DFT results

Calculations on MoCl6 [P-31m] with r2SCAN+D3(BJ) yield a lattice constant a of 5.999 Å, a lattice constant c of 5.516 Å, a density of 2.981 g/cm³ and a mean distance to the nearest neighbour of 2.294 Å.
Experimentally, NaMnF3 (Pnma) has a = 5.747, b = 8.004, c = 5.548 Å (diffraction, on the paper's own axes). Calculations on orthorhombic perovskite sodium manganese trifluoride with SCAN yield a lattice constant a of 5.722 Å, a lattice constant b of 7.899 Å and a lattice constant c of 5.467 Å.